1T-ZrSe2 (space group P-3m1) / r2SCAN+rVV10 shifted to the HSE06 gap / refractive index at 589 nm (across c): 4.85 / refractive index at 589 nm (along c): 4.02
KNbO3 (space group P4mm) / DFT-LDA / volume: 12.4 Å³/atom; vs experimental value: volume 12.98 Å³/atom (diffraction)
amorphous Si<sub>47</sub>N<sub>43</sub>O<sub>10</sub> (ρ = 2.589 g/cm³) / r2SCAN+rVV10 (remark: a learned potential made the glass; this method failed its lab check; its conductivities tend to be low) / Allen-Feldman thermal conductivity at 300 K: 1.07 W/(m K) / thermal diffusivity at 300 K: 0.576 mm²/s
Sn<sub>2</sub>AuIr (space group P-3m1, no. 164) / PBEsol + spin-orbit coupling / superconducting gap: 0.076 meV / London penetration depth: 39 nm / coherence length: 1600 nm / Sommerfeld coefficient with phonon enhancement: 5.7 mJ/(K² mol of formula units) / states of both spins at Fermi level: 0.41 per eV per atom / plasma energy: 6.2 eV
Sc6ZnSb2 (space group P-62m), Hf substituting for Sc (12-fold site), 8.33% Hf / r2SCAN meta-GGA / density of states within about 0.4 eV of the Fermi level: 1.133 states/eV per atom
ordered CdTe<sub>0.25</sub>Se<sub>0.75</sub> (space group P-43m, no. 215), p-type conduction / r2SCAN + spin-orbit coupling (remark: The undoped crystal's own electrons and holes change the coefficient by 10 μV/K or more up to 10¹⁸ per cm³ at 900 K, and the second set's often at heavier doping and lower temperature too. Those values hang on the gap, and on giving electrons and holes the same relaxation time. r2SCAN usually makes a gap too narrow. HSE06 gives these bands a gap of 1.21 eV) / Seebeck coefficient at 600 K (doping 1e+18 per cm³): 597 μV/K / Seebeck coefficient at 600 K (doping 1e+19 per cm³): 400 μV/K / Seebeck coefficient at 600 K (doping 1e+20 per cm³): 213 μV/K / Seebeck coefficient at 600 K (doping 1e+21 per cm³): 84 μV/K
Y3GaO6 (space group Cmc21) / r2SCAN meta-GGA / bulk modulus: 150 GPa
AgTlS (space group Pnma, no. 62) / r2SCAN meta-GGA / electron Frohlich coupling: 1.13 / electron polaron binding: 21 meV / electron polaron mass: 0.44 m_e / hole Frohlich coupling: 1.75 / hole polaron binding: 32 meV / mean longitudinal polar phonon: 18 meV
C26H28CoN4O12 (space group P-1) / r2SCAN+rVV10 shifted to the HSE06 gap / refractive index at long wavelengths: 1.66 / electronic permittivity: 2.75 / refractive index at 589 nm: 1.69 / birefringence at long wavelengths: 0.219 / birefringence at 589 nm: 0.238 / Abbe number: 33
CaIrGe2 (space group Cmcm) / r2SCAN meta-GGA / states at the Fermi level per eV per atom of its element (Ca 3d): 0.30 / states at the Fermi level per eV per atom of its element (Ir 5d): 0.44 / states at the Fermi level per eV per atom of its element (Ge 4s): 0.049 / states at the Fermi level per eV per atom of its element (Ge 4p): 0.35
HfTaMo (space group Imma) / r2SCAN meta-GGA / states at the Fermi level: 0.98 per eV per atom
ZnY<sub>4</sub>Se<sub>2</sub>S (space group P2/m, no. 10) / r2SCAN meta-GGA / plasma frequency: 2.73 eV / rms Fermi velocity: 4.57 ×10⁵ m/s / resistivity times mean free path: 31.7 ×10⁻¹⁶ Ω m² / lowest plasma frequency: 2.46 eV / highest plasma frequency: 3.04 eV / resistivity times mean free path along best axis: 26.9 ×10⁻¹⁶ Ω m²
Ca<sub>2</sub>FeAlO<sub>5</sub> (tetracalcium aluminoferrite) (space group Pnma, no. 62) / r2SCAN+U / net moment: 0.00 μB/atom
CuO (cupric oxide) (space group P4<sub>2</sub>/mmc, no. 131), biaxially strained by +1.5% in the (001) plane / GGA-PBEsol / density of states within about 0.4 eV of the Fermi level: 0.563 states/eV per atom
TlY(C<sub>2</sub>O<sub>4</sub>)<sub>2</sub>·4H<sub>2</sub>O (space group I4<sub>1</sub>/a, no. 88) / derived from HSE06, and from the study of self-trapping (r2SCAN+rVV10, with the carrier's self-interaction removed), with any spin-orbit correction / calculated band gap, with any spin-orbit shift, less the depth of the self-trapped hole's level: 1.33 eV
Rh<sub>3</sub>TaLa<sub>2</sub>Ge<sub>4</sub> (space group P-4m2, no. 115) / r2SCAN meta-GGA / electrons per atom (filled shells, Rh 4d): 8.3 / band centre from the Fermi level (filled shells, Rh 4d): -2.63 eV / electrons per atom (filled shells, Ge 4s): 1.3 / band centre from the Fermi level (filled shells, Ge 4s): -8.99 eV / electrons per atom (filled shells, Ge 4p): 2.8 / band centre from the Fermi level (filled shells, Ge 4p): -3.21 eV
SnHfO<sub>4</sub> (space group I4<sub>1</sub>md, no. 109), absolute temperature 300 K / r2SCAN meta-GGA / lattice thermal conductivity: 20 W/(m K) / isotopically pure lattice thermal conductivity: 21 W/(m K) / lattice thermal conductivity in 100 nm grains: 11 W/(m K) / lattice thermal diffusivity: 8.0 mm²/s / isochoric heat capacity: 2.55 MJ/(m³ K) / heat capacity weighted anharmonic linewidth percent of frequency: 1.2
K2AgPS4 (space group P-1) / r2SCAN+rVV10 / bulk modulus: 24 GPa
m-zirconia, Cd<sub>Zr</sub> defect, at the chemical potential limit most favorable to the defect / r2SCAN with HSE06 band edges (remark: further charges may be stable) / formation energy with Fermi level at valence band top (charge 0): 3.67 eV / formation energy with Fermi level at valence band top (charge -2): 6.01 eV
CdI2-type nickel dioxide, V<sub>Ni</sub> defect / r2SCAN+rVV10 with HSE06 band edges (remark: further charges may be stable) / zero phonon line (hole capture at charge -1): 1.75 eV / relaxation energy (hole capture at charge -1): 0.15 eV / mean phonon energy (hole capture at charge -1): 49 meV / lower bound on the Huang Rhys factor (hole capture at charge -1): 3.0 / classical barrier to nonradiative capture (hole capture at charge -1): 4.33 eV / emission peak if radiative (hole capture at charge -1): 1.60 eV
Cs<sub>2</sub>NaN<sub>3</sub>H<sub>6</sub> (space group P4<sub>2</sub>/m, no. 84) / r2SCAN meta-GGA / hole mass (in the ab plane): 3.7 m_e / hole mass (along c): 18 m_e
perovskite calcium zirconium sulfide, Nb<sub>Zr</sub> defect, at the chemical potential limit most favorable to the defect / r2SCAN with HSE06 band edges (remark: further charges may be stable) / formation energy with Fermi level in mid gap: 0.57 eV
amorphous 18.3Ta<sub>2</sub>O<sub>5</sub>-81.7TeO<sub>2</sub> (mol%) / r2SCAN+rVV10 (remark: a learned potential made the glass) / density: 6.16 g/cm³
Ge<sub>3</sub>N<sub>4</sub> (germanium nitride), (0001)-oriented film, approximately 8 Å thick, with As on the outermost N sites / MS2 / electron affinity: 4.53 eV
Ta<sub>6</sub>ZrHfGe<sub>4</sub> (space group Amm2, no. 38) / PET-OMat-S (machine-learned potential) / shear modulus (Hill average): 42.62 GPa / Young's modulus (Hill average): 117.8 GPa / Poisson's ratio (Hill average): 0.382 / longitudinal speed of sound in a polycrystal: 4.195 km/s / transverse speed of sound in a polycrystal: 1.832 km/s / elastic Debye temperature: 235.3 K
CuAu-ordered In<sub>0.5</sub>Ga<sub>0.5</sub>P / HSE06 hybrid DFT / calculated least direct gap: 1.75 eV / calculated band gap with spin-orbit coupling: 1.72 eV / density: 4.46 g/cm³ / energy above competing phases: 28 meV/atom; vs experimental value: In0.5Ga0.5P (alloy, F-43m): band gap 1.9 eV (298 K, direct, random alloy (disordered Ga/In)); In0.5Ga0.5P (alloy): band gap 1.99 eV (13 K, direct)
Zr<sub>5</sub>Si<sub>3</sub>B (space group P6<sub>3</sub>/mcm, no. 193) / r2SCAN meta-GGA / states at the Fermi level per eV per atom of its element (Zr 4d): 0.88 / states at the Fermi level per eV per atom of its element (Si 3p): 0.15 / states at the Fermi level per eV per atom of its element (B 2p): 0.30
ordered Mg<sub>0.5</sub>Zn<sub>0.5</sub>Se (space group Pmn2<sub>1</sub>, no. 31), V<sub>Mg</sub> defect / r2SCAN+rVV10 with HSE06 band edges / emission width at 300 K (electron capture at charge -1): 0.37 eV
Y6Ni2Ir (space group Immm) / r2SCAN meta-GGA / energy of formation: -0.39 eV/atom
Ti<sub>2</sub>NbSiC<sub>4</sub> (space group P3m1, no. 156) / HSE06 hybrid DFT (remark: without LO-TO splitting) / top optical phonon: 773 cm-1
cubic C(100) on kesterite Cu<sub>2</sub>ZnSnS<sub>4</sub>(001) / r2SCAN+rVV10 / shortest distance across: 1.78 Å
Sn<sub>4</sub>SbTe<sub>2</sub>S (space group P2/m, no. 10) / r2SCAN+rVV10 / mean Bader charge (Sn): 0.70 e / mean Bader charge (Sb): -0.50 e / mean Bader charge (Te): -0.64 e / mean Bader charge (S): -1.01 e